First-principles data

Q: What does DFT-HSE06 give for orthorhombic PbSi2Ge3 in #44 (at the lattice parameters of SnSi2Ge3) (remark: doubtful)?
A: The calculated band gap is 0.29 eV.

Q: What does DFT-r2SCAN give for MgGaAlO4 in Imma?
A: The formation energy is -2.78 eV per atom.

Q: What does DFT (LDA) give for rhombohedral LiLuTe2(11-20) in #166 (6.3 Å thick film)?
A: The surface electron affinity is 3.99 eV.

Task: estimate the r2SCAN+rVV10 result for ZnTiF6·6H2O in R-3.
Answer: highest phonon frequency 3711 cm-1, highest longitudinal phonon frequency at gamma 3683 cm-1, mean phonon frequency 951 cm-1, Debye temperature of the mean phonon frequency 1825 K, widest phonon gap 1931 cm-1 and zero point energy 176.9 meV/atom

Task: estimate the r2SCAN+rVV10 shifted to the HSE06 gap result for rhombohedral CsAlH in #166.
Answer: refractive index at long wavelengths 3.82, electronic permittivity 14.6, refractive index at 589 nm 2.63, birefringence at long wavelengths 1.804, birefringence at 589 nm 0.107 and onset of direct absorption at 1 per μm 0.42 eV

Task: estimate the DFT-r2SCAN result for orthorhombic Y5ScZn6 in #65.
Answer: mean Bader charge (Y) 1.48 e, mean Bader charge (Sc) 1.44 e and mean Bader charge (Zn) -1.48 e

Task: estimate the DFT-r2SCAN result for trigonal Au2Ga3 in #164.
Answer: unscreened plasma energy of free electrons 8.00 eV, least unscreened plasma energy over polarisations 7.56 eV, lowest plasmon 11.44 eV, plasmonic quality −ε1/ε2 at 633 nm 1.4, sunlight absorbed by an opaque piece 18 % and daylight through a 10 nm film 19 %

Q: What does PET-MAD-S 1.6 (machine-learned potential) give for BaS in R3m?
A: The volume is 32.8 Å³ per atom.
Experiment gives BaS (Fm-3m) a volume of 32.58 Å³/atom (diffraction).

Task: estimate the r2SCAN with HSE06 band edges result for Tl vacancy in KTlO2 in R-3m.
Answer: transition level above valence band (+2/+1) 0.88 eV and transition level below conduction band (+2/+1) 1.19 eV

Q: What does DFT-r2SCAN give for orthorhombic TaPt2 in #63?
A: The formation energy is -0.82 eV per atom.

Task: estimate the PBEsol+SOC result for SrIrCuZn in R3m (-0.5% uniaxial strain along [1-100]).
Answer: density of states within about 0.2 eV of the Fermi level 0.446 states/eV per atom and mean Fermi velocity 4.462 10⁵ m/s

Task: estimate the r2SCAN+rVV10 result for rhombohedral SrSn2Bi(01-12) in #166.
Answer: surface energy 0.57 J/m²

Task: estimate the PET-OMAD-S (machine-learned potential) result for tetragonal Ag2AuSbTe4 in #121.
Answer: lowest optical phonon at the zone centre (negative if imaginary) 20.34 cm⁻¹

Q: What does r2SCANh give for trigonal La12Ag3CuGe4S28 in #143?
A: The net magnetic moment is 0.00 μB per atom.

Q: What does DFT-HSE06 give for orthorhombic Sr2HfO4 in #55?
A: The calculated band gap is 5.00 eV.

Q: What does r2SCAN+SOC give for conduction electrons in monoclinic LuYO2(O2) in #8?
A: The highest power factor over relaxation time (300 K) is 26 ×10¹⁰ W/(m K² s), the highest power factor over relaxation time (600 K) is 44 ×10¹⁰ W/(m K² s) and the highest power factor over relaxation time (900 K) is 51 ×10¹⁰ W/(m K² s).

Q: What does SevenNet-l3i5 (machine-learned potential) give for rhombohedral MgGeH6 in #148?
A: The elastic constant C44 is 19.50 GPa, the Poisson's ratio (Hill average) is 0.189, the longitudinal speed of sound in a polycrystal is 4.449 km/s, the transverse speed of sound in a polycrystal is 2.754 km/s and the elastic Debye temperature is 412.3 K.

Task: estimate the DFT (LDA) result for rhombohedral LiNbO2(11-20) in #160 (10.1 Å thick film).
Answer: surface electron affinity 3.13 eV

Task: estimate the PBE0 result for a complex of a fluorine substitutional on oxygen and an yttrium substitutional on hafnium in HfZrO4 in #7 (modeled as an ordered alloy).
Answer: binding energy (positive if they attract) (F_O(+1) + Y_Hf(0) → F_O–Y_Hf(+1)) 0.21 eV, binding energy (positive if they attract) (F_O(+1) + Y_Hf(-1) → F_O–Y_Hf(0)) 0.39 eV and binding energy (positive if they attract) (F_O(-1) + Y_Hf(-1) → F_O–Y_Hf(-2)) 0.27 eV

Q: What does DFT-r2SCAN give for rhombohedral Ca3Ni7Pt2 in #166?
A: The mean Bader charge (Ca) is 1.32 e, the mean Bader charge (Ni) is -0.34 e and the mean Bader charge (Pt) is -0.78 e.

Q: What does HSE06+SOC give for conduction electrons in anti-Ruddlesden-Popper Ca4P2O?
A: The highest power factor over relaxation time (300 K) is 2.8 ×10¹⁰ W/(m K² s), the highest power factor over relaxation time (600 K) is 7.4 ×10¹⁰ W/(m K² s) and the highest power factor over relaxation time (900 K) is 13 ×10¹⁰ W/(m K² s).

Task: estimate the DFT-r2SCAN result for monoclinic Nb2O5 in #12 (+2% uniaxial strain parallel to [001]).
Answer: lowest optical phonon at the zone centre (negative if imaginary) 87.00 cm⁻¹, mean electronic relative permittivity 3.935 and long-wavelength refractive index (mean over directions) 1.984
Experiment gives unstrained Nb2O5 (B, C2/c) a refractive index of 2.64 (at 632.8 nm).

Task: estimate the vdW-DF3-opt1 result for Y5Zn in P4/mmm.
Answer: density of states within about 0.2 eV of the Fermi level 1.299 states/eV per atom

Task: estimate the DFT-r2SCAN result for orthorhombic Sc4GaTe in #62.
Answer: net magnetic moment 0.00 μB per atom

Task: estimate the bond-order (force field) result for sphalerite-type CdSe ((110) biaxial strain, ε = +2.4%).
Answer: energy relative to the unstrained cell 8.597 meV/atom and mean in-plane stress, positive in tension 2.065 GPa

Task: estimate the DFT-r2SCAN result for monoclinic FePd6Pt3 in #11.
Answer: formation energy -0.09 eV per atom

Task: estimate the DFT-r2SCAN result for hexagonal MgAgIn in #189.
Answer: interband ε2 (3 eV) 7.1 and interband ε2 (5 eV) 1.9

Q: What does DFT-r2SCAN give for hexagonal La2Co12As7 in #174?
A: The nearest neighbours (Co–As) is 2.23 Å and the nearest neighbours (La–As) is 3.03 Å.

Q: What does HSE06+SOC give for holes in rhombohedral RhF3 in #167?
A: The Seebeck coefficient at 300 K (doping 1e+18 per cm³) is 714 μV/K, the Seebeck coefficient at 300 K (doping 1e+19 per cm³) is 517 μV/K, the Seebeck coefficient at 300 K (doping 1e+20 per cm³) is 328 μV/K and the Seebeck coefficient at 300 K (doping 1e+21 per cm³) is 185 μV/K.

Q: What does r2SCAN+SOC give for tetragonal Hf2Pt2InSb in #122 (remark: The undoped crystal's own electrons and holes change the coefficient by 10 μV/K or more up to 10¹⁸ per cm³ at 900 K, and the second set's often at heavier doping and lower temperature too. Those values hang on the gap, and on giving electrons and holes the same relaxation time. HSE06 gives these bands a gap of 1.10 eV)?
A: The undoped Seebeck coefficient (600 K) is 3 μV/K and the undoped Seebeck coefficient (900 K) is -30 μV/K.

Q: What does r2SCAN+rVV10 give for triclinic C13H10CrO5 in #2?
A: The mean Bader basin volume (Cr) is 9.0 Å³, the mean Bader basin volume (H) is 5.9 Å³, the mean Bader basin volume (C) is 9.7 Å³ and the mean Bader basin volume (O) is 18.4 Å³.

Q: What does r2SCAN+rVV10 with HSE06 band edges give for GaSe on ZrNBr (remark: this method failed a lab check: barrier for holes)?
A: The hole barrier from the lower sheet into the upper is -0.674 eV.